According to r2SCAN+rVV10, Rb₃SbSe₄ [Pnma, orthorhombic] has a hole mass (along b) of 2.5 m_e, a hole mass (along a) of 5.7 m_e and a hole mass (along c) of 6.0 m_e.

According to r2SCAN with HSE06 band edges, a Cu-site vacancy in Cu₂GeSe₃ [Cc, monoclinic] (4a (0.01, 0.25, 0.5), allowed μi giving the lowest defect ΔHf) (remark: further charges may be stable) has a formation energy with Fermi level at valence band top (charge -1) of 0.53 eV.

According to r²SCAN, Sc4Ag3Ga [P4/mmm] has a field gradient Vzz (Ga) of -2.23 ×10²¹ V/m², a field gradient's asymmetry (Ga) of 0.00, a quadrupole coupling size (Ga) of 9.22 MHz and a highest NQR line (Ga) of 4.61 MHz.

According to r²SCAN, CrMnFeGa [I-4m2] has a colour CIELAB (L*) of 81, a colour CIELAB (a*) of -1, a colour CIELAB (b*) of 10 and a colour CIELAB (C*) of 10.

At the r²SCAN level, Nd₃Pt₂ [R-3, rhombohedral] shows a states at the Fermi level of 0.90 per eV per atom.

According to r²SCAN, AcBeH₅ [R-3c, rhombohedral] has an energy above hull of 0.0 meV/atom, a cohesive energy of 3.20 eV/atom, a density of 5.81 g/cm³ and a formation energy with spin-orbit coupling of -0.478 eV/atom.

According to r²SCAN, antifluorite Li₂Se has a volume of 17.9 Å³/atom. In experiments on Li2Se (Fm-3m), the volume is 18.05 Å³/atom (diffraction).

At the r²SCAN level, Fe₆Ge₂Si [P-62m, hexagonal] shows a formation energy of -0.08 eV/atom.

At the r2SCAN+U level, Sc₂V₃O₈ [P-1, triclinic] shows an electron mass (at 4° from c) of 10 m_e, an electron mass (at 43° from a) of 28 m_e and an electron mass (at 38° from the normal to the bc plane) of 46 m_e.

At the r2SCAN+U level, W3O6(P2O7) [P21/m] (remark: has imaginary modes) shows a most imaginary phonon frequency of -55 cm-1.

At the r²SCAN level, Sc6SbP2S3 [C2/m] shows a colour CIELAB (L*) of 62, a colour CIELAB (a*) of -1, a colour CIELAB (b*) of -3 and a colour CIELAB (C*) of 3.

According to r²SCAN, Mg₃Pd₃Sn [Cmmm, orthorhombic] has a calculated band gap of 0.00 eV.